Calculated properties

With PET-MAD-S 1.6 (machine-learned potential), we obtain for AuMg3Zn2 (P4/mmm) (remark: without LO-TO splitting) a top optical phonon of 276 cm-1. Calculations on La6MoO12 (R-3) with DFT-r2SCAN (remark: without LO-TO splitting) yield a top optical phonon of 722 cm-1. Calculations on Hg2SeTe3Zn2 (P3m1) (-1.6% isotropic strain within the (10-10) plane) with PET-MAD-S 1.6 (machine-learned potential) (remark: without LO-TO splitting) yield a top optical phonon of 195 cm-1. With HISS+SOC, we obtain for La2Ni3Ge (P-6m2) (remark: without LO-TO splitting) a top optical phonon of 227 cm-1. Calculations on C6H14N4O4Te2 (P-1) with rVV10 (remark: without LO-TO splitting) yield a top optical phonon of 3417 cm-1. In the lab, BaO (Fm-3m) shows a highest zone-centre phonon of 146 cm⁻¹ (infrared TO mode). With rigid-ion Morse (force field), we obtain for NiAs-type BaO (P63/mmc) (remark: without LO-TO splitting) a top optical phonon of 464 cm-1. With MACE-MPA-0 (machine-learned potential), we obtain for RuSiTa (Cmcm) (remark: without LO-TO splitting) a top optical phonon of 395 cm-1. Calculations on BaF4 (P21/m) with DFT-r2SCAN (remark: without LO-TO splitting) yield a top optical phonon of 566 cm-1. Calculations on H6IrKNaRb (F-43m) with DFT (LDA) (remark: without LO-TO splitting) yield a top optical phonon of 2230 cm-1. With DFT (LDA), we obtain for CoAuP (P4/nmm) (remark: without LO-TO splitting) a top optical phonon of 402 cm-1. Calculations on Y3Ta2N6 (I4/mmm) with DFT-r2SCAN (remark: has imaginary modes; without LO-TO splitting) yield a top optical phonon of 826 cm-1. With MACE-MPA-0 (machine-learned potential), we obtain for AuPd2Zn6 (P-62m) (remark: without LO-TO splitting) a top optical phonon of 188 cm-1.